First-principles data

TaO2 (I41/amd), at 6 GPa by PET-OMAD-S (machine-learned potential) -> volume 11.3 A^3/atom [expt.: TaO2 (I41/a) at ambient pressure: volume = 11.31 Å³/atom (diffraction)]
Nb-W compound NbW (Pm3̄m) by PET-OMat-S (machine-learned potential) -> volume 17.1 A^3/atom
Sr₂CdAs₂ (strontium cadmium arsenide) (Cmc2₁) by HSE -> volume 29.1 A^3/atom [expt.: volume = 28.52 Å³/atom (150 K, diffraction)]
B1 LaP, at 4 GPa by DFT-LDA -> volume 25.2 A^3/atom [expt.: LaP (Fm-3m) at ambient pressure: volume = 27.18 Å³/atom (diffraction)]
La-Mg-Sn compound La₂MgSn₂ (P4/mbm) by r²SCAN -> volume 30.4 A^3/atom
ScPO₄ (Cmcm) by r²SCAN -> volume 10.6 A^3/atom [expt.: ScPO4 (I41/amd): volume = 10.43 Å³/atom (diffraction)]
CoNiAl2 (P4/mmm), -3.6% biaxial strain in the (110) plane by GGA-PBEsol -> volume 11.4 A^3/atom
Ru-Co-Ni-Al compound RuCoNiAl₃ (P4mm) by GGA-PBEsol -> volume 12.1 A^3/atom